Mn6YbGe6 [Amm2, orthorhombic] / DFT (r2SCAN) / N(EF) with SOC: 0.71 per eV per atom
C24H18Cu2I2N4O3 [C2, monoclinic], H vacancy (V_H), site 4c at 0.13 0.89 0.68 / r2SCAN+rVV10 with HSE06 band edges (remark: further charges may be stable) / acceptor level (0/-) above Ev: 1.07 eV / acceptor level (0/-) below Ec: 1.31 eV
MgBa2Te3O12 [R-3m, rhombohedral] / r2SCAN shifted to the HSE06 gap / refractive index perpendicular to the c axis at 589 nm: 1.86 / refractive index for 589 nm light polarised parallel to the c-axis: 1.92
Tl2Cu3Se6O18 [P-1, triclinic] / DFT (r2SCAN) / density-of-states mass of conduction electrons: 4.6 m₀ / conduction band effective density of states Nc at 300 K: 2.5e+20 cm⁻³ / energy distance to the next-lowest conduction band with the same spin orientation: 0.00 eV / hole effective mass mh*: 21 m₀ / density-of-states mass md* for holes: 10 m₀ / effective density of states for holes at T = 300 K: 7.9e+20 cm⁻³
NbHfSi2N5 [R3m, rhombohedral] / DFT (r2SCAN) / G: 95.2 GPa / E: 223 GPa
CuLa2SbS5 [Ima2, orthorhombic] / DFT (PBEsol) / mean atomic volume: 20.5 Å³ per atom
Ag3PSe4 [I-42m] / hybrid DFT (HSE06) / computed minimum direct energy gap: 1.38 eV / computed band gap with SOC: 1.27 eV
RbCsH2Te2 [P2_1/m, monoclinic], 2 + 2 superlattice / hybrid DFT (HSE06) / heat of formation: -0.62 eV/atom
Au3AgBa2As4 [P-4m2, tetragonal] / hybrid DFT (HSE06) / computed band gap with SOC: 0.00 eV
IrZnSr3O6 [C2/c, monoclinic] / DFT (r2SCAN) / dE_g/dP: -8.9 meV/GPa / computed band-gap deformation potential dE_g/d ln V: 1.05 eV / computed dE_g^dir/d ln V: 0.82 eV / normalized volume derivative of the magnetic moment, (V/M)(dM/dV): 0.08 / bulk modulus −V(∂P/∂V): 118 GPa
BeAg2SiS4 [I-4, tetragonal] / DFT (r2SCAN) / largest longitudinal piezoelectric stress constant: 0.27 C/m² / maximum longitudinal piezoelectric coefficient d33*: 5.5 pC/N / largest piezoelectric shear constant d: 13.3 pC/N / magnitude of the hydrostatic piezoelectric coefficient dh: 0.0 pC/N / maximum longitudinal piezoelectric voltage coefficient g33*: 70.6 mV m/N / largest electromechanical coupling k_t²: 0.8 %
Sn2VSe6 [C2/m, monoclinic], +3% uniaxial strain along [010] / r2SCAN+D3(BJ) / longest center-to-vertex distance in the V coordination polyhedron: 2.585 Å / strain averaged over the two transverse directions: -1.033 %
AlGa9Zn2 [P4/mmm, tetragonal] / DFT (r2SCAN) / unscreened plasma energy of the conduction electrons: 11.50 eV / smallest eigenvalue of the unscreened plasma frequency tensor: 11.06 eV / lowest-energy plasmon: 13.71 eV / plasmonic figure of merit −ε′/ε″ at 633 nm: 2.5 / solar absorptance αs (opaque): 7 % / luminous transmittance of a 10 nm thick film: 10 %
Mn4LiN4 [I4/m, tetragonal] / hybrid DFT (HSE06) / computed band-gap energy: 0.00 eV
PdRh2LaB [P4/mmm, tetragonal] / DFT (r2SCAN) / closest Rh–B contact distance: 2.14 Å / closest Pd–B contact distance: 2.16 Å / closest La–Pd contact distance: 3.02 Å
Zn2SiO4 [R-3] / r2SCANh / mean atomic volume: 12.3 Å³ per atom [measured: volume 12.52 Å³/atom (diffraction)]